First-principles data

[r2SCAN+rVV10] ZrSnO4 (Cmmm): average volume per atom = 12.4 Å3/atom
[DFT (r2SCAN)] Al2S3 (Cc): average volume per atom = 21.9 Å3/atom
[hybrid DFT (HSE06)] Cd5Sn3Se8 (R-3m), -1.5% (0001) biaxial strain: average volume per atom = 24.2 Å3/atom
[r2SCAN+D3(BJ)] C31H16Br2N9 (P-1): average volume per atom = 11.9 Å3/atom; vs experiment: volume 12.22 Å³/atom (293 K, diffraction)
[r2SCAN+rVV10] In2GeS (I-42d): average volume per atom = 27.4 Å3/atom
[DFT-PBEsol] Sr4In2Zn6Sn3Ge5 (Fmm2): average volume per atom = 22.6 Å3/atom
[r2SCAN+U] Fr2NaPuCl6 (Fm-3m): average volume per atom = 32.9 Å3/atom
[DFT (r2SCAN)] Cs3TlMo2O8 (P-3m1): average volume per atom = 22.3 Å3/atom
[r2SCAN+U+rVV10] CuOsCl6 (C2/m): average volume per atom = 22.8 Å3/atom
[SevenNet-l3i5 (machine-learned potential)] IrPd7 (Fm-3m): average volume per atom = 15.3 Å3/atom
[r2SCAN+U] Sr3Mn2AmO8 (Amm2): average volume per atom = 13.0 Å3/atom
[BEEF-vdW] Li2Ba2ZrSe3S2 (C2/m): average volume per atom = 25.8 Å3/atom
[r2SCAN+rVV10] C2H2CdClN3 (C2/c): average volume per atom = 12.9 Å3/atom; vs experiment: volume 13.05 Å³/atom (291 K, diffraction)
[revTPSS] Fe3Ni (Immm): average volume per atom = 11.2 Å3/atom
[DFT (r2SCAN)] TiB4 (Immm): average volume per atom = 8.6 Å3/atom
[r2SCAN+D3(BJ)+SOC] zinc-blende HgTe, +1% (110) biaxial strain: average volume per atom = 34.8 Å3/atom; vs experiment: unstrained HgTe (F-43m): volume 33.70 Å³/atom (diffraction)
[DFT (r2SCAN)] Sm4HoN5 (I4): average volume per atom = 15.8 Å3/atom
[DFT (r2SCAN)] Sr2RhAg3Sn4 (P-4m2): average volume per atom = 24.7 Å3/atom
[OFR2] β-Ge3N4 (P63/m): average volume per atom = 12.4 Å3/atom
[r2SCAN+rVV10] CoPtSe4 (P2/m): average volume per atom = 19.0 Å3/atom
[DFT (r2SCAN)] NiCuIn3 (Imma): average volume per atom = 18.4 Å3/atom
[DFT (r2SCAN)] TaV2Si6 (C222): average volume per atom = 13.2 Å3/atom
[DFT (r2SCAN)] CuZnP4O12 (C2/c): average volume per atom = 11.7 Å3/atom
[DFT-PBEsol] Al5AsSb4 (Imm2), at a pressure of 2 GPa: average volume per atom = 27.0 Å3/atom